DFT results

orthorhombic Al10Fe2Tb (Cmcm) by r2SCAN meta-GGA → energy above the convex hull 0.0 meV atom⁻¹, Fermi-level density of states 0.28 per eV per atom, γ_bare 8.7 mJ/(mol K²), D_calc 4.49 g/cm^3, M_tot (excl. 4f) 0.00 μB per formula unit
Bi2Se3 (P21/m) by PET-OMAD-S (machine-learned potential) → lowest optical phonon frequency at Γ (imaginary shown as negative) 35.27 cm^-1, direction-averaged CLTE at 300 K 11.43 ×10⁻⁶ K⁻¹, Grüneisen γ(300 K) 0.654, Cp(300 K) 122.85 J/(mol K), third-law entropy at 298.15 K 237.00 J/(mol K); vs experimental value: Bi2Se3 (R-3m): linear thermal expansion coefficient 13.67 10⁻⁶/K (at 270 K, by x-ray diffraction, on a powder), Grüneisen parameter 1.4, heat capacity 124.3 J/(mol K) (298 K), standard entropy 57.3 cal/(mol K) (298 K)
monoclinic Pt8CoMo2 (C2/m) by r2SCAN meta-GGA → energy above the convex hull 56 meV atom⁻¹, cohesive energy 5.80 eV per atom, Fermi-level density of states 0.84 per eV per atom, γ_bare 21.9 mJ/(mol K²), D_calc 18.25 g/cm^3, SOC-corrected formation energy -0.205 eV per atom
orthorhombic VNbB4 (Immm) by r2SCAN meta-GGA → energy above the convex hull 36 meV atom⁻¹, cohesive energy 6.71 eV per atom, Fermi-level density of states 0.28 per eV per atom, γ_bare 4.02 mJ/(mol K²), D_calc 6.01 g/cm^3